## Mo2S3Te in P3m1, -4.5% biaxial strain in the (0001) plane
GLLB-SC results
hole effective mass (harmonic mean over directions): 0.793 mₑ

## TaCuZn in Imma
GGA-PBE results
total magnetic moment per atom: 0.13 μB per atom

## Li3LuF6 in P-31c
r²SCAN results
total magnetic moment per atom: 0.00 μB per atom

## sodium lanthanum sulfide in I4_1/amd
DD-r2SCANH with spin-orbit coupling results
energy by which the lowest direct gap exceeds the band gap with the DD-r2SCANH functional: 0.00 eV

## Li4Ba5Cd2S9 in R3m
GGA-PBEsol results
heat of formation: -1.55 eV/atom

## InFe3O6 in R3
PET-OMat-S (machine-learned potential) results
shear modulus (VRH average): 69.95 GPa
E_VRH: 184.8 GPa
elastic tensor component C11: 294.2 GPa
elastic tensor component C12: 141.0 GPa
elastic tensor component C13: 117.9 GPa
elastic tensor component C33: 227.5 GPa

## Hf2CP in R3m
AM05 results
remark: doubtful: it includes the strain energy of another functional's geometry
heat of formation: -0.41 eV/atom

## CaAl2Si2 in P-3m1, lattice fixed to that of SrAl2Si2
r²SCAN results
density of states N(E) averaged over approximately EF ± 0.2 eV: 0.070 states/eV per atom

## Na2O in Fm-3m, at 15 GPa
GGA-PBEsol results
softest optical mode frequency at q = 0 (negative if unstable): 304.2 cm⁻¹
κl,avg (300 K): 28.28 W m⁻¹ K⁻¹
mean κ_lat of the monoisotopic crystal at T = 300 K: 28.28 W m⁻¹ K⁻¹

## cobalt monofluoride in Fm-3m, double counting: following, kelvin: 600
PBEsol+DMFT at 600 K, paramagnetic results
band gap of the paramagnetic state from DMFT: 0.7 eV
maximum single-axis long-lived local moment of the paramagnetic phase from DMFT: 2.0 Bohr magnetons
maximum instantaneous local moment along a single axis (DMFT): 1.99 Bohr magnetons

## YRhP in P6_3/mmc
anisotropic Eliashberg theory in PBEsol results
anisotropic Eliashberg Tc: 8.0 K

## Sc2BiAs in P63/mmc
phonons alone in r2SCAN, at 300 K results
electronic mean free path ℓ at T = 300 K calculated with r²SCAN: 13.9 nm

## thallium indium disulfide in R-3m
r²SCAN results
heat of formation: -0.70 eV/atom

## LaCoNiB2 in I-4m2
r²SCAN results
density: 7.00 g/cm^3
signed distance to the hull of all other phases (positive above): 37 meV atom⁻¹
cohesive energy of the solid: 5.57 eV/atom
total DOS at the Fermi energy: 0.37 per eV per atom

## MgZnO2 in R3m, +2.25% uniaxial strain along [11-20]
GLLB-SC results
theoretical lowest direct bandgap: 3.777 eV
expt.: MgZnO2 (alloy, P63mc): band gap = 4.5 eV (film)

## CuTaNbS4 in P3m1
r2SCAN+rVV10 results
volume per atom: 17.7 A^3/atom

## M-type lutetium tantalate in C2/c
r2SCAN+rVV10 results
heat of formation: -3.58 eV/atom

## (SeS7)2(I2) in P-1
r2SCAN+D4 results
theoretical direct gap Eg^dir: 2.18 eV

## ordered HgSe0.5S0.5 in P-4m2
PBE0 results
theoretical band gap Eg: 0.00 eV

## antimony phosphate in P2_1/m
HSE results
theoretical direct gap Eg^dir: 5.82 eV

## wurtzite aluminum nitride in P6_3mc
LDA results
theoretical band gap Eg: 4.37 eV
expt.: band gap = 6.2 eV (2H, direct)

## Pd3Cu3Sn2 in P-6m2
GGA-PBEsol results
volume per atom: 14.9 A^3/atom

## CaBePH in P4/nmm
r²SCAN results
CBM effective mass: 0.43 mₑ

## MnFeNi2Sb2 in P-4m2, double counting: fixed, kelvin: 600
PBEsol+DMFT at 600 K with a fixed double counting results
relative DMFT spectral weight of the magnetic ions at the poorer gap edge (taken as 0 for no gap or a gap set by a wide band): 0.0 %